## YBaF5 (C2/c, no. 15)
r²SCAN results
Ba RMS displacement per axis at 0 K: 0.037 Å
Y RMS displacement per axis at 0 K: 0.036 Å
F RMS displacement per axis at 0 K: 0.064 Å

## Si20In13Te67 glass
r2SCAN+rVV10 results
remark: a learned potential made the glass
mass per unit volume: 4.92 g/cm^3

## Zn3PAt3 (Pm, no. 6)
HSE results
calculated band gap E_g: 2.1 eV

## InRuSc2C (P4/mmm, no. 123)
r²SCAN results
DOS(E_F): 0.52 per eV per atom

## Pb2BeSSe2 (P-3m1, no. 164)
MACE-MPA-0 (machine-learned potential) results
elastic stiffness coefficient c11: 19.52 GPa
elastic stiffness coefficient c12: 94.76 GPa
elastic stiffness coefficient c13: 43.44 GPa
elastic stiffness coefficient c33: 116.8 GPa
elastic stiffness coefficient c44: 15.73 GPa

## Ag2GeSiS4 (Pmn2_1, no. 31)
r²SCAN results
remark: signs depend on the cell's orientation
nonlinear optical coefficient d33: 19.1 pm/V
nonlinear optical coefficient d31: -15.0 pm/V
nonlinear optical coefficient d32: -6.32 pm/V

## Mn2CaI6 (P-31m, no. 162)
r2SCAN with spin–orbit coupling results
magnetocrystalline anisotropy constant: -0.083 MJ/m³
MCA energy: -0.084 meV per magnetic atom

## Mn3Ba2As2O2 (I4/mmm, no. 139), (001) face, Ba termination above MnO2
r²SCAN results
electron work function: 2.3 eV

## Ag2In2Se3S (Pm)
OFR2 results
calculated band gap E_g: 0.0 eV

## Zr8Mo4O48NP7 (P1, no. 1)
HSE results
total magnetic moment per atom: 0.0 μB/atom

## Lu2O2Se (P-3m1), temperature: 300
r2SCAN+rVV10 results
largest principal value of the r2SCAN BTE lattice thermal conductivity tensor at room temperature: 18.37 W/(m·K)
isotopically pure average lattice thermal conductivity at room temperature (r2SCAN, BTE): 16.42 W/(m·K)
four-phonon scattering fraction for heat-carrying modes at room temperature from the Boltzmann transport equation with r2SCAN: 5.9 %
thermal-conductivity-weighted median phonon mean free path at room temperature from r2SCAN BTE calculations: 42.6 nm
a-axis lattice thermal conductivity at room temperature (r2SCAN, phonon BTE): 18.37 W/(m·K)
κ_lat,b (300 K, BTE, r2SCAN): 18.37 W/(m·K)

## AuTl2RbO2 (Pnnm, no. 58)
r2SCAN+rVV10 results
ΔE_f: -0.8 eV atom⁻¹

## tricobalt boride (Pnma, no. 62), (110) face, CoB termination above 4 Co
r²SCAN results
sphere-integrated magnetic moment of the topmost cobalt atoms: 1.81 μ_B

## FeCu2Na3O6 (C2/m, no. 12)
r2SCAN+U results
ΔE_f: -1.3 eV atom⁻¹

## As(0001)/Ti4O5(101)
r2SCAN+rVV10 results
separation work: 2.50 J/m2
smallest cross-interface atomic separation: 2.48 Å
work function difference (As minus Ti4O5): 1.23 eV

## CaMg2Ga10 (Fmmm)
r²SCAN results
Ga 4s orbital occupancy per atom: 1.3
DOS-weighted average of E − E_F over occupied Ga 4s states: -5.66 eV
Ga 4p orbital occupancy per atom: 2.1
DOS-weighted average of E − E_F over occupied Ga 4p states: -3.86 eV

## TaCo4Rh (F-43m)
r²SCAN results
NN Co–Co separation: 2.35 Å
minimum cobalt–rhodium bond distance d_min: 2.76 Å
minimum tantalum–cobalt bond distance d_min: 2.76 Å

## bilayer HfS2
r2SCAN+rVV10 results
remark: this method failed a lab check: work of separation
interfacial work of separation: 0.271 J/m2

## Nb3NiBiPb3O13 (P1, no. 1), temperature: 300
Boltzmann equation in r2SCAN results
remark: without scattering by spins
directionally averaged lattice thermal conductivity κ_L at room temperature from the r2SCAN phonon BTE: 1.05 W/(m·K)
smallest principal value of the lattice thermal conductivity tensor at room temperature from the Boltzmann transport equation with r²SCAN: 1.01 W/(m·K)
max-to-min anisotropy ratio of the phonon thermal conductivity at room temperature from r²SCAN BTE calculations: 1.08

## Ru4AmBi3O14 (R-3m, no. 166)
r²SCAN results
Am local moment: 5.22 μ_B

## reidite (zirconium(IV) silicate)
HSE results
calculated band gap E_g: 6.0 eV
experiment: ZrSiO4 (I41/amd): band gap = 7.1 eV (estimate from synchrotron-excited luminescence spectra)

## Pt5Ni4 (C2/m, no. 12)
r2SCAN with spin–orbit coupling results
spin magnetisation: 0.54 T

## ZnBaAs (C2/m, no. 12)
r2SCAN+rVV10 results
minimum zinc–arsenic bond distance d_min: 2.50 Å
minimum barium–arsenic bond distance d_min: 3.27 Å

## CaSr4F10 (I4/m, no. 87), T/K = 300
r²SCAN results
phononic part of the thermal conductivity: 5.0 W/(m·K)
lattice contribution to thermal conductivity in the isotopically pure limit: 5.0 W/(m·K)
lattice thermal conductivity of a polycrystal with 100 nm grains: 3.7 W/(m·K)
lattice heat diffusivity: 2.1 mm²/s
C_V per unit volume: 2.39 MJ/(m³ K)
heat-capacity-weighted relative anharmonic linewidth (% of phonon frequency): 2.7

## Cu2PrSi2 (I4/mmm, no. 139)
r²SCAN results
remark: without LO-TO splitting
top zone-centre optical mode: 391 1/cm

## PbGeB2O6 (R-3, no. 148)
r²SCAN results
CBM effective mass: 0.62 mₑ

## NaSrB12 (Fm-3m)
r²SCAN results
B 2p orbital occupancy per atom: 2.5
DOS-weighted average of E − E_F over occupied B 2p states: -3.76 eV

## AlWV (P3m1, no. 156)
r²SCAN results
bulk modulus B: 207 GPa

## PdCaF6 (P-31c, no. 163)
r2SCAN shifted to the HSE06 gap results
optical absorption edge at 1 μm⁻¹ (direct transitions only): 4.64 eV
calculated absorption edge offset above E_g: 0.24 eV
optical absorption edge at 10 μm⁻¹ (direct transitions only): 6.04 eV
direct optical absorption coefficient α at λ = 589 nm: 0.00 per μm
ideal solar cell efficiency for a 0.5 μm thick absorber with direct absorption only: 0.0 %

## Pm-3m ZrRu(110) on P-3m1 ZrS2(0001)
r2SCAN+rVV10 results
smallest cross-interface atomic separation: 2.35 Å
interface dipole potential: -1.02 eV

## Au4PdY (R3m, no. 160)
r²SCAN results
C11: 194 GPa
C12: 119 GPa
C13: 101 GPa
C33: 180 GPa
C44: 31.9 GPa
C14: 18.4 GPa

## 4H-SiC covered by a-Si0.9Hf0.1O2
r2SCAN with hybrid band edges results
remark: a learned potential made the glass
valence band offset E_v(4H-SiC) − E_v(Si0.9Hf0.1O2): 3.565 eV